Computed values

r²SCAN run on Al2Y3La in #26 finished: worst-axis resistivity scaling figure of merit ρ0 × λ = 34.1 ×10⁻¹⁶ Ω m²
r²SCAN run on Pt5Ta in #10 finished: average volume per atom = 15.5 Å³/atom
SevenNet-0 (machine-learned potential) run on BaSr3O4 in Pm-3m, +2% biaxial strain in the (001) plane finished: average volume per atom = 19.4 Å³/atom
r²SCAN run on Y3O3S in #148, T = 600 K finished: frequency at which the normalised accumulated lattice thermal conductivity for 100 nm crystallites reaches 50% = 86 cm^-1, frequency at which the normalised accumulated lattice thermal conductivity for 100 nm crystallites reaches 90% = 186 cm^-1
PET-OMAD-S (machine-learned potential) run on MgBe3Te4 in #215 finished: wavenumber of the lowest-lying optical phonon at the Brillouin zone centre (negative if imaginary) = 78.26 cm^-1
r²SCAN+rVV10 run on Y4SiTe3 in Cmmm finished: 4d-projected local density of states at the Fermi level per eV per yttrium atom = 0.65, 3p-projected local density of states at the Fermi level per eV per silicon atom = 0.090, 5s-projected local density of states at the Fermi level per eV per tellurium atom = 0.004, 5p-projected local density of states at the Fermi level per eV per tellurium atom = 0.077
HSE06 run on CuK2As in #63 finished: average volume per atom = 28.4 Å³/atom
r²SCANh run on zinc-blende AlAs finished: average volume per atom = 22.8 Å³/atom; vs experimental value: volume = 22.67 Å³/atom (diffraction)